Crystal; Symmetry; Case; Method; Result; measured
LiSnTeI; No. 25; -; r2SCAN+rVV10; "calculated density 5.22 g/cm^3; E_coh per atom 3.05 eV atom⁻¹"; -
LiTl2Bi; No. 225; -; r2SCAN, from the optical spectrum; Drude plasma frequency 2.02 eV; -
Hf4N5; No. 12; -; r2SCAN; "calculated density 11.35 g/cm^3; ΔE vs. competing phases -12 meV per atom; E_coh per atom 7.39 eV atom⁻¹; electronic density of states at the Fermi level N(E_F) 0.18 per eV per atom"; -
KNa5As2; R-3m; -; r2SCAN; cell volume per atom 23.4 Å³/atom; -
Ba3Ca3P2S4; No. 189; -; HSEsol; "calculated smallest direct gap 1.48 eV; calculated density 3.69 g/cm^3"; -
C15 YIr2; -; -; WC; cell volume per atom 17.6 Å³/atom; volume 17.75 Å³/atom (diffraction)
rock-salt MnO; Fm-3m; -; derived from harmonic phonons (r2SCAN+U, with PBEsol+U's Born charges); harmonic volumetric phonon heat capacity ρc_v at 298 K calculated with r²SCAN+U 3.25 MJ/(m³·K); -
orthorhombic lanthanum cuprate; -; double counting: following, kelvin: 600; PBEsol+DMFT at 600 K; DMFT magnetic-ion character of the band-edge states (lesser of the two edge values, 0 if there is no gap or a broad band defines it) 70 %; -